Simulation summary

* Ho(OH)₂Cl (space group No. 11), T/K = 300: r2SCAN+rVV10 intragrain lattice thermal conductivity along a for a grain size of 100 nm 3.5 W/(m·K), phonon thermal conductivity in the b direction inside one 100 nm grain 6.0 W/(m·K)
* Tl3Pb2SbS6 (space group C2/m): HSE calculated bandgap energy 0.58 eV
* In2Ga3NAs4 (space group R3m), +3% biaxial strain in the (0001) plane: PET-OMat-S (machine-learned potential) minimum optical phonon frequency ω_min at the Γ point (imaginary modes negative) 34.12 cm⁻¹
* Ti₄O₅ (space group No. 87), neutral O vacancy defect (Vac_O), Wyckoff site 8h, x = 0.19, y = 0.59, z = 0, oxygen-rich growth: r2SCAN+U E_form 6.24 eV
* NH4V(NH3)O(PO4) (space group P21): r2SCAN+U+rVV10 average on-site harmonic force constant for vanadium 558 N/m, average on-site harmonic force constant for phosphorus 997 N/m, average on-site harmonic force constant for oxygen 327 N/m, average on-site harmonic force constant for nitrogen 931 N/m, average on-site harmonic force constant for hydrogen 262 N/m
* Rh5Cu2GaB2 (space group P4/mbm): r²SCAN n(Rh 4d) per atom summed over filled states 8.3, occupied Rh 4d band centre relative to EF -2.74 eV, n(Cu 3d) per atom summed over filled states 9.7, occupied Cu 3d band centre relative to EF -2.01 eV, n(Ga 4s) per atom summed over filled states 1.1, occupied Ga 4s band centre relative to EF -7.37 eV
* calcium peroxide (space group No. 33): r²SCAN highest polar LO phonon frequency 888 cm⁻¹
* hexagonal PbI₂ (0001) [4H polytype]/orthorhombic PbCl₂ (001) interface: r2SCAN+rVV10 W_sep 0.245 J/m^2, minimum distance across the interface d_min 3.68 angstrom, interface dipole Δ -0.214 eV
* Cs₃AlTe₃(010) surface (space group No. 14), terminated by Cs over Te: r2SCAN+rVV10 energy of occupied surface states above the valence band maximum 0.14 eV, directionally averaged tensile surface stress 0.1 N/m
* Cr₂CoRu (space group No. 47): r2SCAN with spin–orbit coupling spin magnetization 0.69 T
* La₂Ni₄InAl (space group No. 164): r²SCAN shear modulus 31.5 GPa, tensile modulus 83.5 GPa, Poisson's coefficient ν 0.33, mass density 7.02 g/cm³, K 78.2 GPa, universal anisotropy factor AU 0.26
* Ni₂CoTeO₆ (space group No. 146), T/K = 300: r2SCAN+U κph ∥ a 11 W/(m·K), lattice thermal conductivity κl in the b direction 11 W/(m·K), c-axis lattice thermal conductivity 11 W/(m·K)
* BaSr₄O₅ (space group No. 12): r2SCANh calculated bandgap energy 4.20 eV
* Ge₄Se₃S (space group No. 2): r2SCAN+rVV10 and r2SCAN Fröhlich polaron constant α of conduction electrons 0.433, e⁻ polaron binding energy 12 meV, polaron mass for electrons 0.31 m₀, hole Fröhlich coupling constant 0.707, binding energy of the hole polaron 20 meV, m* (hole polaron) 1.2 m₀
* lead hafnate (space group No. 160): GGA-PBEsol V/N 14.1 Å³/atom [measured: PbHfO3 (Pbam): volume = 13.97 Å³/atom (diffraction)]
* CaWO4 (space group I41/a): PET-OMat, harmonic, on a structure that the potential relaxed and DFT didn't (remark: without LO-TO splitting) top zone-centre optical mode 854 cm⁻¹ [measured: highest zone-centre phonon = 912 cm⁻¹ (scheelite, single crystal, Raman, Ag mode)]
* Nb₄RuPt₃ (space group No. 47): r²SCAN real permittivity ε′ at 633 nm 0.80, imaginary permittivity ε″ at 633 nm 30
* NbRuS4 (space group P1): r2SCAN+rVV10 (remark: the magnetic order is undecided) total magnetic moment per atom 0.01 μB per atom
* Sc₂MoN₃ (space group No. 21), start: HSE06: spin-polarised G0W0@HSE06 (with r2SCAN+U's spin-orbit coupling added) QP band gap Eg (G0W0/HSE06, with SOC) 0.87 eV, conduction band edge spin splitting (HSE06+G0W0 with SOC) 0.00 eV, energy of the lowest unoccupied d state above the CBM (G0W0 on HSE06, with SOC) 0.00 eV
* Sc₅Al₃N₈ (space group No. 166), C at the N position (C_N) (site 3 of 4), 4.17% C doping: r2SCAN+D3(BJ)-ATM (remark: doubtful: the moment doesn't fit the electron count, so bands are partly filled on this k-mesh) total magnetization of the cell 0.625 Bohr magnetons, max. atomic spin moment ms 0.276 Bohr magnetons
* Sr2Pd3AuGa4 (space group P-4m2): r²SCAN absorption cross section per unit volume of a small sphere in water from 400 to 700 nm 34 μm²/μm³, absorption cross section per unit volume of a small sphere in water from 700 to 1350 nm 3.7 μm²/μm³
* Na₆Sn₂Se₇ (space group No. 15): r2SCAN with spin–orbit coupling spin splitting of the valence band 0.00 meV, VB spin-splitting coefficient α 0.00 eV Å, spin-orbit-induced spin splitting in the conduction band 0.00 meV, k-linear conduction-band spin-splitting coefficient 0.00 eV Å
* NaErSe2 (space group R-3m): HSE ion-clamped dielectric constant 5.28, refractive index 2.30, birefringence magnitude 0.271, below-gap reflectance 0.155, electronic polarizability volume 14.0 Å³ per formula unit
* Zr₂VCo₃ (space group No. 194): r²SCAN volume dependence of the magnetic moment, ∂ln m/∂ln V 17.2, K 147 GPa